Hf2TiCN2 (space group No. 164) | GGA-PBEsol | E_form -1.59 eV atom⁻¹
β-Li3Sb, +1.6% equibiaxial strain in (001) | MS2 | volume per atom 17.5 Å3/atom; vs experiment: unstrained Li3Sb (Fm-3m): volume = 17.64 Å³/atom (diffraction)
ZnPt (space group No. 187), in the LiPt lattice | GGA-PBEsol | lowest zone-centre optic mode frequency (negative when imaginary) 117.1 1/cm | phonon-limited basal-plane resistivity at room temperature 5.955 uOhm cm | ρph(300 K) along c 3.670 uOhm cm | electronic MFP λe (T = 300 K) 16.35 nm
Li5SeS2 (space group No. 12) | HSE | theoretical energy band gap 2.65 eV
Bi2Hg2Te3 (space group No. 164) | r2SCAN+rVV10 | bulk modulus B 26 GPa
CuAlS2 (space group No. 26) | HSE | theoretical smallest direct band-gap energy Eg,dir 2.93 eV; vs experiment: CuAlS2 (chalcopyrite, I-42d): band gap = 3.5 eV (298 K)
hexagonal close-packed Zn | MACE-MPA-0 (machine-learned potential) | C44 17.60 GPa | isotropic Poisson ratio (VRH) 0.322 | longitudinal wave speed cL in a polycrystal 3.441 km/s | shear sound speed (polycrystalline) 1.764 km/s | Debye temperature (elastic) 237.6 K; vs experiment: C44 = 37.9 GPa (hexagonal, single crystal), Poisson's ratio = 0.25 (rolled), longitudinal speed of sound = 4.21 km/s (polycrystal, 295 K), transverse speed of sound = 2450 m/s, Debye temperature = 308 K (calorimetric, from low-temperature heat capacity)
L11 NiCu | GGA-PBEsol | volume per atom 10.8 Å3/atom
HfS2 (space group No. 166), temperature: 600, doping: 21 | scattering in proportion to the density of states in r2SCAN with spin-orbit coupling | thermopower at 600 K for electron doping of 10²¹ cm⁻³ in the DOS scattering model -51 uV/K | S (p-type, 10²¹ cm⁻³, 600 K, 1/τ ∝ DOS) 77 uV/K
KNi2As2 (space group I4/mmm) | GGA-PBE | volume per atom 20.6 Å3/atom
CaMoTeO6 (space group No. 113) | r2SCAN+U | crystal density 4.60 g/cm3 | ΔE vs. competing phases 55 meV per atom
Sr4Fe2O7 (space group No. 12) | r2SCAN+U | highest magnetic moment on any atom 3.81 Bohr magnetons | μ_0M_s 0.00 T | energy by which FM order is favored over the best competing order -62.5 meV per magnetic atom
CuO (space group C2/c) | r²SCAN | current spin polarization P (maximized over direction) 0.0 % | maximum altermagnetic spin splitting 0.00 eV | average AM spin splitting 0.000 eV | energy of the lowest non-altermagnetic order relative to the lowest altermagnetic order -5.2 meV per magnetic atom
Fe3Cr3O8 (space group P-42m) | r2SCAN+U (remark: the magnetic order is undecided) | highest magnetic moment on any atom 4.00 Bohr magnetons | μ_0M_s 0.47 T | energy by which FM order is favored over the best competing order -51 meV per magnetic atom
CsCl-type IrAl, at a pressure of 2.5 GPa | MS2 | theoretical energy band gap 0.00 eV
rock-salt ZrC, at a pressure of 8 GPa | GGA-PBEsol | C44 159.6 GPa | isotropic Poisson ratio (VRH) 0.222 | longitudinal wave speed cL in a polycrystal 8.589 km/s | shear sound speed (polycrystalline) 5.136 km/s | Debye temperature (elastic) 732.1 K; vs experiment: ZrC (Fm-3m) at ambient pressure: Poisson's ratio = 0.19 (298 K), longitudinal speed of sound = 8.24 km/s (298 K); ZrC (NaCl type, Fm-3m) at ambient pressure: Debye temperature = 617 K (298 K, diffraction, X-ray Debye-Waller factors); ZrC (rock salt, Fm-3m) at ambient pressure: C44 = 159.3 GPa (single crystal)
La2LuScO6 (space group No. 12) | r²SCAN | E_form -3.78 eV atom⁻¹
Fe2SiO6 (space group No. 149) | r2SCAN+U | crystal density 4.77 g/cm3 | ΔE vs. competing phases 165 meV per atom
Cu2B3S4 (space group No. 164) | GGA-PBE | net magnetic moment μ 0.00 μB/atom
SrIrP (space group No. 198) | GGA-PBE | net magnetic moment μ 0.00 μB/atom
PrPt3Hg5 (space group No. 38) | r²SCAN | crystal density 14.93 g/cm3 | total DOS at the Fermi energy 0.334 per eV per atom
CsCaBr3 (space group No. 194) | RPBE | theoretical energy band gap 4.42 eV
NaPt2AlO6 (space group No. 63) | r2SCAN+rVV10 | bulk modulus B 72 GPa
hexagonal LiO (space group P63/mmc) | PET-OMAD-S (machine-learned potential) | G_Hill 54.30 GPa | Young's modulus E in the Hill approximation 132.0 GPa | C11 171.8 GPa | C12 61.00 GPa | C13 8.90 GPa | C33 195.2 GPa